Within DFT (PBEsol), AgNiCu2 (space group P4mm) is found to have a lowest zone-center optical phonon frequency (negative if imaginary) of 114.9 cm^-1.
BeMoO₄ (space group I4̄) was studied in SevenNet-0 (machine-learned potential), where its lowest zone-center optical phonon frequency (negative if imaginary) equals 18.62 cm^-1.
Si3C (space group P-4m2) (+2.4% biaxial strain in the (001) plane) was studied in r2SCAN meta-GGA, where its lowest zone-center optical phonon frequency (negative if imaginary) equals 206.7 cm^-1.
delta-TiN (-2.4% [110] uniaxial strain) was studied in DFT (PBEsol), where its lowest zone-center optical phonon frequency (negative if imaginary) equals 525.0 cm^-1, its λ equals 0.656 and its electronic mean free path ℓ at room temperature equals 4.571 nm.
Cd₂SnSSe₂ (space group I4mm) was studied in DFT (PBEsol), where its lowest zone-center optical phonon frequency (negative if imaginary) equals 21.17 cm^-1.
Within DFT (PBEsol), TiRu₂Ga (space group P4/mmm) is found to have a lowest zone-center optical phonon frequency (negative if imaginary) of 123.0 cm^-1, a ρab (phonon-limited, 300 K) of 16.35 μΩ·cm, a c-axis electron-phonon resistivity at room temperature of 9.944 μΩ·cm, a λ of 0.311 and an electronic mean free path ℓ at room temperature of 8.493 nm.
Within SevenNet-0 (machine-learned potential), HfWN (space group P3m1) is found to have a lowest zone-center optical phonon frequency (negative if imaginary) of 86.15 cm^-1.
Within DFT (PBEsol), 1T-NbTe₂ (space group P3̄m1) is found to have a lowest zone-center optical phonon frequency (negative if imaginary) of 111.1 cm^-1.
Within DFT (PBEsol), B1 PbS (-1.5% isotropic strain within the (111) plane) is found to have a lowest zone-center optical phonon frequency (negative if imaginary) of 70.78 cm^-1.
Within DFT (PBEsol), B1 TaC (ε_biax = +1% in the (001) plane, all other strains zero) is found to have a lowest zone-center optical phonon frequency (negative if imaginary) of 530.0 cm^-1, a ρab (phonon-limited, 300 K) of 17.85 μΩ·cm, a c-axis electron-phonon resistivity at room temperature of 15.47 μΩ·cm, a λ of 0.824 and an electronic mean free path ℓ at room temperature of 4.251 nm. As measured, unstrained TaC (Fm-3m) has an electron–phonon coupling constant of 0.62. As measured, unstrained TaC (fcc, Fm-3m) has a resistivity of 30 μΩ cm (293 K).
Within DFT (PBE), Si2N2O (space group Cmc21) (-1% uniaxial strain along [001]) is found to have a lowest zone-center optical phonon frequency (negative if imaginary) of 181.2 cm^-1, a mean clamped-ion dielectric constant of 3.365 and a directionally averaged long-wavelength refractive index of 1.834. As measured, unstrained Si2N2O (Cmc21) has a refractive index of 1.74 (at 589 nm, least principal value).
TaSi3C4 (space group P3m1) was studied in PET-OMAD-S (machine-learned potential), where its lowest zone-center optical phonon frequency (negative if imaginary) equals 80.41 cm^-1.
AgScS₂ (space group R3̄m) was studied in DFT (PBEsol), where its lowest zone-center optical phonon frequency (negative if imaginary) equals 46.88 cm^-1.
α-Hf was studied in DFT (PBE), where its lowest zone-center optical phonon frequency (negative if imaginary) equals 82.47 cm^-1.
rock-salt TiC (under +3.38% shear between [110] and [001]) was studied in DFT (PBEsol), where its lowest zone-center optical phonon frequency (negative if imaginary) equals 521.6 cm^-1, its λ equals 0.192 and its electronic mean free path ℓ at room temperature equals 22.52 nm.
Within DFT (PBEsol), PbSnSe₂ (space group R3̄m) is found to have a lowest zone-center optical phonon frequency (negative if imaginary) of 44.42 cm^-1.